DFT results

When intermetallic AgNiSn₂ (P3̄m1, No. 164) is calculated with LDA, the atomic volume is 19 Å^3/atom.
We ran r²SCAN on Rb2Te3 (Pnma) and found that its atomic volume is 42 Å^3/atom. As measured, it has a volume of 40.83 Å³/atom (diffraction).
When YSc2In2N5 (R3m) (R3m order with 25% unlike pairs) is calculated with PBEsol, the atomic volume is 12 Å^3/atom.
When Mg4Hf3TiRh8 (Pm-3m) is calculated with PBEsol, the atomic volume is 15 Å^3/atom.
We ran revPBE+D3(BJ) on BaAlSiH (P3m1, No. 156) (-1.6% axial strain in the [0001] direction) and found that its atomic volume is 20 Å^3/atom.
We ran r²SCAN on La2Cu (Pnma) and found that its atomic volume is 30 Å^3/atom.
When LaTiO₂N (P2₁2₁2₁, No. 19) is calculated with HSE06+D3, the atomic volume is 12 Å^3/atom.
We ran optB86b-vdW on Hg₃PoF₆ (R3̄, No. 148) and found that its atomic volume is 19 Å^3/atom.
When Sr(SeCN)₂ (C2/c, No. 15) is calculated with r2SCAN+rVV10, the atomic volume is 20 Å^3/atom.
When the tantalum tungsten nitride Ta₂WN₃ (P6̄2m, No. 189) is calculated with PBEsol, the atomic volume is 11 Å^3/atom.
We ran r2SCAN+U on tetragonal zircon BiVO4 (I41/amd) and found that its atomic volume is 14 Å^3/atom. In the lab, BiVO4 (I41/amd) shows a volume of 14.63 Å³/atom (diffraction).
When the tantalum vanadium nitride TaVN₂ (P6̄m2, No. 187) is calculated with PBE, the atomic volume is 10 Å^3/atom.
When rhombohedral Bi2Te3 (R-3m) is calculated with r2SCAN+D4, the atomic volume is 35 Å^3/atom. Measurements on it find a volume of 33.87 Å³/atom (diffraction).
We ran PBEsol on the iridium selenide IrSe₂ (P4₂/mnm, No. 136) and found that its atomic volume is 20 Å^3/atom. As measured, IrSe2 (Pnma) has a volume of 19.35 Å³/atom (diffraction).
We ran r2SCAN+rVV10 on Cs2O (Pnma) and found that its atomic volume is 32 Å^3/atom. In experiments on Cs2O (R-3m), the volume is 33.10 Å³/atom (diffraction).
When the scandium hafnium iridium boride ScHfIr₆B₂ (P4/mmm, No. 123) is calculated with r²SCAN, the atomic volume is 14 Å^3/atom.
When the hafnium niobium carbide HfNbC₂ (P3̄m1, No. 164) is calculated with r²SCAN, the atomic volume is 12 Å^3/atom.
We ran r²SCAN on ordered Hf₀.₅Ti₀.₅Si (P4/mmm, No. 123) and found that its atomic volume is 18 Å^3/atom.
We ran SevenNet-l3i5+D3(BJ) (machine-learned potential) on HfSiC₂ (P3m1, No. 156) and found that its atomic volume is 13 Å^3/atom.
When NaSc3O2N2 (R-3m) is calculated with r²SCAN, the atomic volume is 12 Å^3/atom.
We ran PBEsol on the strontium chloride SrCl₂ (Pnnm, No. 58) (remark: doubtful) and found that its atomic volume is 32 Å^3/atom. When SrCl2 (Fm-3m) is measured, the volume is 28.23 Å³/atom (diffraction).
When ordered Cd₀.₅Zn₀.₅O (Pmc2₁, No. 26) is calculated with LDA, the atomic volume is 13 Å^3/atom.
We ran r²SCAN on intermetallic CaLaOsAl (R3m, No. 160) and found that its atomic volume is 30 Å^3/atom.
We ran r2SCAN+rVV10 on the thallium mercury cadmium selenide Tl₂Hg₂CdSe₄ (C2/m, No. 12) and found that its atomic volume is 29 Å^3/atom.
We ran r²SCAN on the rubidium potassium molybdenum arsenide RbK₂Mo₃As₃ (P2₁/m, No. 11) and found that its atomic volume is 29 Å^3/atom.
When ordered Mg₀.₅Cd₀.₅O (P4/mmm, No. 123) is calculated with PBE, the atomic volume is 12 Å^3/atom.
When intermetallic CuMgPdSn (F4̄3m, No. 216) is calculated with LDA, the atomic volume is 16 Å^3/atom.
When Ac3Au3Sb4 (I-43d) is calculated with r²SCAN, the atomic volume is 29 Å^3/atom.
When the lutetium telluride LuTe₂ (P3̄m1, No. 164) is calculated with r2SCAN+rVV10, the atomic volume is 33 Å^3/atom.
We ran PET-OMat-S (machine-learned potential) on Zn₄TeO₃ (P4̄3m, No. 215) and found that its atomic volume is 16 Å^3/atom.
When intermetallic ZnAl₂ (P3̄m1, No. 164) is calculated with r²SCAN, the atomic volume is 16 Å^3/atom.
When ordered Ga₀.₂₅Al₀.₇₅N (Pmn2₁, No. 31) is calculated with r²SCAN, the atomic volume is 11 Å^3/atom.